Q: What does r2SCAN, quasi-harmonic to first order, at constant pressure, with the electrons' part, if any give for orthorhombic calcium pyroantimonate (Ca2Sb2O7) (space group Imma)?
A: The C_P (r²SCAN, T = 300 K) is 211 J/(mol K).

Q: What does DFT-r2SCAN give for orthorhombic O8Sn3Ti (space group C222)?
A: The directionally averaged linear coefficient of thermal expansion (CTE) at 300 K is 2.454 10⁻⁶/K, the average Grüneisen parameter at 300 K is 0.548, the Cp (300 K) is 221.8 J/(mol K) and the standard entropy at 298.15 K is 211.8 J/(mol K).

Q: What does r2SCAN+rVV10 give for monoclinic mercurous nitrite (HgNO2) (space group P21/c)?
A: The entropy of lattice vibrations at 50 K is 0.81 k_B per atom, the entropy of lattice vibrations at 100 K is 1.71 k_B per atom, the entropy of lattice vibrations at 200 K is 2.97 k_B per atom, the entropy of lattice vibrations at 298 K is 3.81 k_B per atom, the entropy of lattice vibrations at 600 K is 5.51 k_B per atom and the entropy of lattice vibrations at 1000 K is 6.92 k_B per atom.

Experiment gives TaSe2 (P-6m2) a density of 8.665 g/cm³ (4Ha). Experiment gives TaSe2 (P63/mmc) a Sommerfeld coefficient of 4.5 mJ/(mol K²) (with the Fermi surface partly gapped by charge-density waves, from the heat capacity).
Q: What does r2SCAN+rVV10 give for 4Ha-tantalum diselenide (TaSe2)?
A: The E above hull is 0.0 meV atom⁻¹, the N(E_F) is 0.45 per eV per atom, the unrenormalized Sommerfeld coefficient γ_0 is 3.18 mJ/(mol K²), the crystal density is 8.42 g/cc and the energy of formation including the spin-orbit interaction is -0.935 eV per atom.

Task: estimate the DFT-r2SCAN result for rhombohedral Ag6F12I (space group R-3).
Answer: E above hull 67 meV atom⁻¹, cohesive energy E_c 2.82 eV per atom, N(E_F) 0.37 per eV per atom, unrenormalized Sommerfeld coefficient γ_0 16.7 mJ/(mol K²), crystal density 5.47 g/cc and energy of formation including the spin-orbit interaction -1.283 eV per atom

Q: What does PBEsol+DMFT give for the (010) surface plane of monoclinic Ca3Co4Ga2 (space group C2/m) (d_slab = 4.1 Å)?
A: The electronic heat capacity coefficient is 184.59 mJ/(mol K²).

Q: What does DFT-r2SCAN give for orthorhombic CaFe2NP (space group Cmcm)?
A: The entropy of lattice vibrations at 50 K is 3.5 J/(mol K), the entropy of lattice vibrations at 100 K is 21.5 J/(mol K), the entropy of lattice vibrations at 200 K is 68.0 J/(mol K), the entropy of lattice vibrations at 298 K is 106.5 J/(mol K), the entropy of lattice vibrations at 600 K is 185.5 J/(mol K) and the entropy of lattice vibrations at 1000 K is 247.0 J/(mol K).

Q: What does DFT-r2SCAN give for hexagonal NiS6Ta3 (space group P6322)?
A: The E above hull is 0.0 meV atom⁻¹, the cohesive energy E_c is 5.78 eV per atom, the N(E_F) is 0.25 per eV per atom, the unrenormalized Sommerfeld coefficient γ_0 is 5.9 mJ/(mol K²), the crystal density is 7.61 g/cc and the energy of formation including the spin-orbit interaction is -1.146 eV per atom.